Calculated properties

| crystal | symmetry | case | theory | remark | result | experiment |
|---|---|---|---|---|---|---|
| (110) Al1 Ga2 N3 surface | No. 20 | 12.7 Å film | mBEEF | - | surface ionization energy 6.0 eV | - |
| La2IrZn3Ga4 | P-4m2 | - | DFT-r2SCAN | - | electrons per atom (filled shells, Zn 3d) 9.9; band centre from the Fermi level (filled shells, Zn 3d) -7.60 eV; electrons per atom (filled shells, Ga 4s) 1.3; band centre from the Fermi level (filled shells, Ga 4s) -6.58 eV; electrons per atom (filled shells, Ga 4p) 2.5; band centre from the Fermi level (filled shells, Ga 4p) -2.84 eV | - |
| Mn3CoSn8 | P422 | - | DFT-r2SCAN | - | volume 21 Å³/atom | - |
| Ag2 Zn1 | No. 189 | - | DFT-r2SCAN | - | interband ε2 (3 eV) 4.3; interband ε2 (5 eV) 3.6 | - |
| Ca1 La1 | No. 59 | - | DFT-r2SCAN | - | field gradient Vzz (Ca) -0.93 ×10²¹ V/m²; field gradient's asymmetry (Ca) 0.51; quadrupole coupling size (Ca) 0.915 MHz; highest NQR line (Ca) 0.191 MHz; field gradient Vzz (La) -8.56 ×10²¹ V/m²; field gradient's asymmetry (La) 0.14 | - |
| Hg1 Pu3 Rb4 S8 | No. 166 | - | r2SCAN+rVV10 | - | states at Fermi level with spin-orbit coupling 0.74 per eV per atom | - |
| Ca1 Cu1 O3 Sr1 | No. 12 | - | DFT-r2SCAN | - | electron mass (along b) 0.78 m_e; electron mass (at 4° from the normal to the bc plane) 3.7 m_e; electron mass (at 4° from c) 38 m_e | - |
| Cs1 F4 H5 I2 O6 | No. 14 | - | DFT-r2SCAN | - | field gradient Vzz (Cs) 4.96 ×10²¹ V/m²; field gradient's asymmetry (Cs) 0.68; quadrupole coupling size (Cs) 0.411 MHz; highest NQR line (Cs) 0.084 MHz; field gradient Vzz (I) -68.0 ×10²¹ V/m²; field gradient's asymmetry (I) 0.79 | - |
| kesterite Ag2ZnSiSe4 | - | - | r2SCAN with spin–orbit coupling | - | undoped Seebeck coefficient (900 K) -581 μV/K | - |
| Au2 Se3 Ti1 | No. 44 | - | optB88-vdW | - | hole mass (harmonic mean over directions) 0.333 m_e | - |
| Ag1 Ca1 La1 Se1 Te2 | No. 63 | - | r2SCAN+rVV10 | - | isochoric specific heat at 298 K 0.235 J/(g K) | - |
| Mg1 O12 P4 V1 | No. 15 | - | r2SCAN+U shifted to the HSE06 gap | - | refractive index at long wavelengths 1.61; electronic permittivity 2.60; refractive index at 589 nm 1.62; birefringence at long wavelengths 0.031; birefringence at 589 nm 0.033; Abbe number 73 | - |
| C2 N3 Ta4 W1 | No. 156 | - | mBEEF | - | density of states within about 0.2 eV of the Fermi level 0.254 states/eV per atom | - |
| Cr5 Cu1 S8 | No. 216 | - | DFT-r2SCAN | - | plasma frequency 1.23 eV; rms Fermi velocity 1.75 ×10⁵ m/s; resistivity times mean free path 64.6 ×10⁻¹⁶ Ω m²; spin polarisation of current 100 % | - |
| Ag2 S6 Sb3 | No. 12 | - | DFT-r2SCAN | - | states at the Fermi level 0.43 per eV per atom | - |
| Pt2 S2 Se4 Ti1 | No. 156 | - | BEEF-vdW | doubtful: it relaxed to a cell whose proportions differ from the given one's by over 8% | computed smallest direct gap 0.309 eV | - |
| Hf1 K2 O3 | No. 62 | - | DFT-PBEsol | - | density 4.85 g/cm³; energy above competing phases -24 meV/atom | - |
| As1 Ga1 | - | interstitial Mn diffusion, q=+2, unpaired electrons: 5 | DFT-HSE06 | - | migration barrier (in all three dimensions) 0.77 eV | - |
| CdS(0001) covered by TaIr3 | - | - | r2SCAN with HSE06 band edges | this method failed its lab check | electron barrier 0.14 eV; hole barrier 2.03 eV | - |
| Ca3AsN | Pm-3m | holes | r2SCAN with spin–orbit coupling | The undoped crystal's own electrons and holes change the coefficient by 10 μV/K or more up to 10¹⁸ per cm³ at 900 K, and the second set's often at heavier doping and lower temperature too. Those values hang on the gap, and on giving electrons and holes the same relaxation time. r2SCAN usually makes a gap too narrow. HSE06 gives these bands a gap of 1.44 eV | Seebeck coefficient at 300 K (doping 1e+18 per cm³) 409 μV/K; Seebeck coefficient at 300 K (doping 1e+19 per cm³) 220 μV/K; Seebeck coefficient at 300 K (doping 1e+20 per cm³) 89 μV/K; Seebeck coefficient at 300 K (doping 1e+21 per cm³) 30 μV/K | - |
| pyrophyllite dehydroxylate (Al2Si4O11) | - | +0.75% biaxial strain in the (001) plane | HSE06+D3(BJ) | - | volume 13 Å³/atom | unstrained Al2Si4O11 (P-1): volume = 13.02 Å³/atom (diffraction) |
| Na2 O4 Te1 | No. 60 | at 300 K | DFT-r2SCAN | - | frequency below which heat is carried in 100 nm grains (50%) 83 cm-1; frequency below which heat is carried in 100 nm grains (90%) 416 cm-1 | - |
| Hf2 Rh5 Ti1 | No. 55 | - | DFT-r2SCAN | - | formation energy -0.9 eV/atom | - |
| Br1 Cr2 I1 Se2 | No. 25 | - | DFT-HSE06 | - | computed layer band gap 1.09 eV | - |